Simulation summary

formula; symmetry; case; method; remark; result; experiment
HgZnSnTe4; I-4; -; HSE; -; calculated band gap 1.19 eV; -
Ca2Cu4In3; Cmce; -; r²SCAN; -; "plasma frequency 4.45 eV; Fermi velocity vF (rms) 6.27 ×10⁵ m/s; figure of merit ρ0λ 16.5 ×10⁻¹⁶ Ω m²; lowest free-carrier plasma energy 4.30 eV; maximum Drude plasma frequency 4.59 eV; ρλ along the most favorable axis 16.1 ×10⁻¹⁶ Ω m²"; -
CaNbO2N; Pmc2_1; n-type conduction; HSE06 with spin–orbit coupling; -; "Seebeck coefficient (1e+18 cm⁻³ doping, 300 K) -599 μV K⁻¹; Seebeck coefficient (1e+19 cm⁻³ doping, 300 K) -402 μV K⁻¹; Seebeck coefficient (1e+20 cm⁻³ doping, 300 K) -223 μV K⁻¹; Seebeck coefficient (1e+21 cm⁻³ doping, 300 K) -94 μV K⁻¹"; -
Y2FeCoSi2; P-4m2; -; r²SCAN; -; "Bader partial charge averaged over Y sites 1.54 e; Bader partial charge averaged over Fe sites -0.44 e; Bader partial charge averaged over Co sites -0.60 e; Bader partial charge averaged over Si sites -1.01 e"; -
Rb2KBP2; C2/c; -; r²SCAN+rVV10 shifted to the HSE06 gap; -; "calculated absorption threshold measured from the band-gap energy 0.33 eV; photon energy hν at the 10 per micron onset of direct absorption 2.86 eV; direct optical absorption coefficient α at λ = 589 nm 0.00 per μm; ideal solar cell efficiency η (thickness L = 0.5 μm, direct absorption) 7.9 %"; -
MgRh2PtB; P4/mmm; -; r²SCAN; -; "product of resistivity and electron mean free path along the least favourable axis 14.2 ×10⁻¹⁶ Ω m²; spin polarisation of the current -19 %"; -
Pnma LaLuO3 (100)/P4mm BaTiO3 (110) stack; -; -; r²SCAN+rVV10; -; "work of separation per unit area 2.72 J/m²; shortest film–substrate distance 1.98 Å; dipole potential step across the interface -0.487 eV"; -
KAsF6; R-3m; S on the F site (S(F)), in the growth that favours it most; r²SCAN with HSE06 band edges; further charges may be stable; "ΔEf(q = +3) with the Fermi energy at the VBM -4.75 eV; ΔEf(q = +2) with the Fermi energy at the VBM -3.08 eV; ΔEf(q = 0) with the Fermi energy at the VBM 2.21 eV; ΔEf(q = -1) with the Fermi energy at the VBM 7.98 eV"; -
MoO3; Pc; -; r²SCAN+rVV10 shifted to the HSE06 gap; -; "zero-frequency electronic refractive index 2.42; ε_inf 5.85; index of refraction at 589 nm 2.55; optical anisotropy Δn in the long-wavelength limit 0.279; Δn(589 nm) 0.360; photon energy hν at the 1 per micron onset of direct absorption 3.20 eV"; MoO3 (Pnma): refractive index 2.3, electronic permittivity 5.7
Sr3Hf2VO9; C2/m; -; r²SCAN+U; -; "magnitude of e²qQ/h at the V site 4.44 MHz; highest V NQR frequency 0.951 MHz"; -
Ti3Ta2C4; C2/m; -; r²SCAN; -; K0 235 GPa; -
LaCu5Ga2; Immm; -; r²SCAN; -; "width of the hyperbolic region 0.00 eV; average interband contribution to Im(ε) in the 800–2500 nm range 52"; -
Ag2In2GeSe6; Cc; -; revPBE+D3; -; "unit-cell edge length a 12.609 Å; b 7.415 Å; length of lattice vector c 12.588 Å; β 110.33 deg"; a = 12.692, b = 7.492, c = 12.644 Å (on the paper's own axes)
wurtzite-derived Mg2SbN3; -; -; r²SCAN; -; "volumetric mass density 4.35 g/cm^3; ΔE vs. competing phases -14 meV atom⁻¹; E_coh 3.92 eV atom⁻¹"; -
Mg2AgInSe4; I-42m; -; HSE; -; calculated minimum direct band gap 2.180 eV; -
FeGa2S4; I-42m; -; r²SCAN; -; "E_hull 0.0 meV atom⁻¹; E_coh 3.92 eV atom⁻¹; volumetric mass density 3.65 g/cm^3"; -
SrMgAu2Ge2; P-3m1; -; r²SCAN; -; K0 72 GPa; -
Hf3Zr2Se7Te3; P3m1; -; r²SCAN+D3(BJ); -; cell volume per atom 26.9 Å³ per atom; -
Sr2Rh3As2; C2/m; -; r²SCAN; -; "second-order elastic constant C44 25.9 GPa; second-order elastic constant C55 28.1 GPa; second-order elastic constant C66 17.7 GPa; second-order elastic constant C15 -12.2 GPa; second-order elastic constant C25 -0.4 GPa; second-order elastic constant C35 17.3 GPa"; -
TiPtCu4; F-43m; -; r²SCAN; -; room-temperature resistivity 24.2 μΩ-cm; -
Ag3Co; I4/mmm; -; GGA-PBEsol; "not the ground state; doubtful: differences from other cells or methods may come from unequal k-meshes, smearings or other settings"; wavenumber of the lowest-lying optical phonon at the Brillouin zone centre (negative if imaginary) 121.6 1/cm; -
ScSi/Si (111) interface, with Sb segregation; -; -; r²SCAN with HSE06 band edges; this method failed its lab check; "n-type barrier height 0.39 eV; p-type barrier height 0.73 eV"; -
ZrSiC2; P3m1; -1.2% biaxial strain in the (0001) plane; GGA-PBEsol; -; "strain-induced change in total energy 2.685 meV atom⁻¹; direction-averaged in-plane stress σip (positive for tension) -2.674 GPa"; -
inverse Heusler Fe2CoGe; -; double counting: fixed, bands: pbesol, kelvin: 600; PBEsol+DMFT at 600 K with a fixed double counting, paramagnetic; -; "Eg (DMFT, paramagnetic) 0.0 eV; DMFT local moment m_loc on long timescales 2.49 Bohr magnetons; largest unscreened (instantaneous) local moment along one axis within DMFT 2.71 Bohr magnetons"; -